Values from experiment

In the laboratory, BiFeO3 (R3c, hexagonal axes, 30 atoms per cell, powder XRD) shows a volume of the unit cell of 374 Å³.
According to lab measurements, HgHClO4 (Pbcm, 28 atoms per cell, 170 K, diffraction) has a volume of the unit cell of 381 Å³.
In the laboratory, LaCo5 (P6/mmm, 6 atoms per cell) shows a volume of the unit cell of 90 Å³.
According to lab measurements, Th3P4 (Th3P4 type, I-43d, Z = 4) has a volume of the unit cell of 636 Å³.
In the laboratory, GdTiGe (I4/mmm, Z = 4, diffraction) shows a volume of the unit cell of 257 Å³.
In the laboratory, SrCu9Sn4 (I4/mcm, Z = 4, X-ray diffraction) shows a volume of the unit cell of 935 Å³.
According to lab measurements, B2O3 (hexagonal, P3121, Z = 3) has a volume of the unit cell of 135 Å³.
In the laboratory, NiSO4 (Cmcm, 24 atoms per cell, diffraction) shows a volume of the unit cell of 256 Å³.
In the laboratory, Sr2MnWO6 (P21/c, 20 atoms per cell, diffraction) shows a volume of the unit cell of 258 Å³.
According to lab measurements, SnSe (Pnma, 8 atoms per cell, 295 K, powder XRD) has a volume of the unit cell of 212 Å³.
In the laboratory, C3Br (Fdd2, Z = 48, 150 K, diffraction) shows a volume of the unit cell of 3700 Å³.
In the laboratory, CdS (zincblende, F-43m, Z = 4, 300 K) shows a volume of the unit cell of 196 Å³.
In the laboratory, C22H18Cl2N2Pd (P-1, 45 atoms per cell, 200 K, diffraction) shows a volume of the unit cell of 474 Å³.
In the laboratory, Ba (bcc, Im-3m, 2 atoms per cell, 298 K) shows a volume of the unit cell of 128 Å³.
In the laboratory, Li (bcc, Im-3m, 2 atoms per cell, 293 K) shows a volume of the unit cell of 43 Å³.
According to lab measurements, Zn4(BO2)6S (sodalite, cubic, I-43m, Z = 2) has a volume of the unit cell of 445 Å³.
According to lab measurements, Nd2Ir2O7 (pyrochlore, Fd-3m, 88 atoms per cell, polycrystal, X-ray refinement) has a volume of the unit cell of 1120 Å³.
In the laboratory, NaTbS2 (R-3m, hexagonal axes, Z = 3, powder, diffraction) shows a volume of the unit cell of 275 Å³.
In the laboratory, Cu2FeGeS4 (briartite, I-42m, 16 atoms per cell) shows a volume of the unit cell of 298 Å³.
According to lab measurements, HPbIO (Pnma, 16 atoms per cell, diffraction) has a volume of the unit cell of 345 Å³.
According to lab measurements, WFe2 (C14, P63/mmc, Z = 4) has a volume of the unit cell of 150 Å³.
According to lab measurements, C3H3ON (P21/c, Z = 4, diffraction) has a volume of the unit cell of 310 Å³.
In the laboratory, Y3Al5O12 (garnet, Ia-3d, Z = 8, 273 K, regression of lattice parameter data, value at 0 C) shows a volume of the unit cell of 1730 Å³.
In the laboratory, AgCl (chlorargyrite, rock salt, Fm-3m, 8 atoms per cell, 299 K, X-ray diffraction) shows a volume of the unit cell of 171 Å³.